Computed values

When ordered PtS0.5Se1.25Te0.25 [P3m1] (+1.5% biaxial strain in the (0001) plane) is calculated with rVV10 (remark: without LO-TO splitting), the maximum zone-center phonon frequency (no LO-TO splitting) is 275 cm-1.
We ran r2SCAN on Ag2BiMnS4 [Pmn21] (remark: metallic, and in good metals electrons carry most of the heat) and found that its Pugh ratio (K/G) is 5.60, its compressional wave velocity is 3.30 km/s, its shear sound velocity is 1.25 km/s, its average elastic wave velocity v_m is 1.42 km/s, its Debye temperature T_D is 146 K and its minimum lattice thermal conductivity κ_min is 0.39 W m⁻¹ K⁻¹.
When scheelite-type sodium gadolinium double tungstate [I-4] is calculated with r2SCAN, the shortest W–O bond length is 1.79 Å, the shortest Gd–O bond length is 2.40 Å and the shortest Na–O bond length is 2.47 Å.
We ran r2SCAN on BaAgP [P63/mmc] and found that its incompressibility is 56 GPa.
When WPdNi2Ge2 [P4mm] is calculated with r2SCAN+rVV10, the N(E) within ~0.2 eV of E_F is 0.741 states/eV per atom.
We ran r2SCAN+rVV10 on SrHAt [P4/nmm] and found that its electron mass m* in the basal (ab) plane is 0.51 m_0 and its effective electron mass in the c direction is 0.33 m_0.
When GdPd2Si2 [I4/mmm] is calculated with r2SCAN, the ε_2^inter(0.5 eV) is 41, the ε_2^inter(0.75 eV) is 40, the ε_2^inter(1 eV) is 29, the ε_2^inter(1.25 eV) is 19, the ε_2^inter(1.5 eV) is 14 and the ε_2^inter(2 eV) is 11.
We ran r2SCAN+U on Ag2FeSbO6 [P21/c] and found that its separation of the two highest valence bands in the VBM spin channel is 0.00 eV.
When MgCoRh2N [P4/mmm] is calculated with HSE06, the calculated band gap is 0.00 eV.
When Sm(OH)2Cl [Pnma] is calculated with the Bethe-Salpeter equation (on r2SCAN's bands), the Bethe-Salpeter binding energy E_b of the first singlet exciton is 0.726 eV, the ΔE_ST is 49.7 meV, the splitting between the lowest singlet and the first non-dark singlet is 432 meV and the first bright exciton energy above S_1 is 432 meV.
We ran HSE06 + SOC on conduction-band electrons in LaSbF8 [P21/m] and found that its Seebeck coefficient (1e+18 cm⁻³ doping, 600 K) is -580 μV/K, its Seebeck coefficient (1e+19 cm⁻³ doping, 600 K) is -382 μV/K, its Seebeck coefficient (1e+20 cm⁻³ doping, 600 K) is -194 μV/K and its Seebeck coefficient (1e+21 cm⁻³ doping, 600 K) is -56 μV/K.
When Y3Ni2Zn9 [Immm] is calculated with r2SCAN+rVV10, the formation energy from the elements is -0.37 eV per atom.
We ran r2SCAN on CaIrO3 (calcium iridate) [Cmcm] (remark: the magnetic order is undecided) and found that its maximum magnetic moment on an individual atom is 0.41 μ_B, its magnetic polarization J is 0.00 T, its magnitude of the spin polarisation of the Fermi-level density of states is 0.00 % and its energy of the lowest non-ferromagnetic order relative to the ferromagnetic state is -2 meV per magnetic atom. In the lab, it shows a saturation moment per atom of 0.008 μB (polycrystal, 5 K, SQUID magnetometry).
We ran r2SCAN+rVV10 on Ba3LaS4 [Cmmm] and found that its ε_2^inter(0.5 eV) is 0.26, its ε_2^inter(0.75 eV) is 1.3, its ε_2^inter(1 eV) is 0.40, its ε_2^inter(1.25 eV) is 0.30, its ε_2^inter(1.5 eV) is 0.73 and its ε_2^inter(2 eV) is 0.38.
We ran r2SCAN+U+rVV10 on AgMn5Cl12 [C2/m] and found that its hole density-of-states effective mass is 8.6 m_0, its effective density of states at the valence band edge at 300 K is 6.3e+20 per cm³ and its separation of the two highest valence bands in the VBM spin channel is 0.00 eV.
When the (100) surface of Y3Au2Al [P4/mmm] (ending in half a plane of Au2Al over 3 Y) is calculated with r2SCAN, the vacuum work function is 3.91 eV.
When MgZn2Br6 [C2/c] is calculated with r2SCAN+rVV10, the calculated band gap is 3.59 eV.
When Pb2AlTaO6 [Fm-3m] (gap: HSE06, wavelength: 193, period: 100, width: 30, height: 150) is calculated with an index that was given by hand (remark: with an index that was given by hand), the extinction ratio of the wire grid at 193 nm is 51.8 dB, the pass-axis transmittance of the wire grid at 193 nm is 27 %, the n (film, λ = 193 nm) is 2.24 and the optical constant k of the film at 193 nm is 1.18.
When BaNiFeF7 [Cc] is calculated with r2SCAN+U, the single-crystal elastic constant C46 is 2.5 GPa.
When the (011) face of ZnF2 (zinc(II) fluoride) [Pbcn] (F-terminated, with Zn beneath, from the bulk band edges) is calculated with HSE06, the surface ionization potential (IP) is 9.87 eV.
We ran r2SCAN on Ni15Zn4Al [P4/mmm] and found that its bare plasma frequency ω_pl is 4.66 eV, its rms Fermi velocity ⟨v_F²⟩^(1/2) is 3.82 ×10⁵ m/s, its ρλ is 10.3 ×10⁻¹⁶ Ω m², its min. plasma freq. is 4.29 eV, its ħω_p (max) is 4.83 eV and its ρλ product along the best axis is 9.43 ×10⁻¹⁶ Ω m².
When CaMnFeAs2 [I-4m2] is calculated with r2SCAN (remark: elastically unstable), the single-crystal elastic constant C11 is 109 GPa, the single-crystal elastic constant C12 is 43.1 GPa, the single-crystal elastic constant C13 is 35.5 GPa, the single-crystal elastic constant C33 is 84.2 GPa, the single-crystal elastic constant C44 is 1.0 GPa and the single-crystal elastic constant C66 is 38.0 GPa.
When RhPt [R-3m] is calculated with r2SCAN, the σ_abs/V for a small spherical nanoparticle in water at λ = 400–700 nm is 7.4 μm²/μm³ and the σ_abs/V for a small spherical nanoparticle in water at λ = 700–1350 nm is 1.5 μm²/μm³.
We ran r2SCAN on Pd8AuSi2 [Immm] and found that its mean Bader charge on palladium atoms is -0.17 e, its mean Bader charge on gold atoms is -0.21 e and its mean Bader charge on silicon atoms is 0.80 e.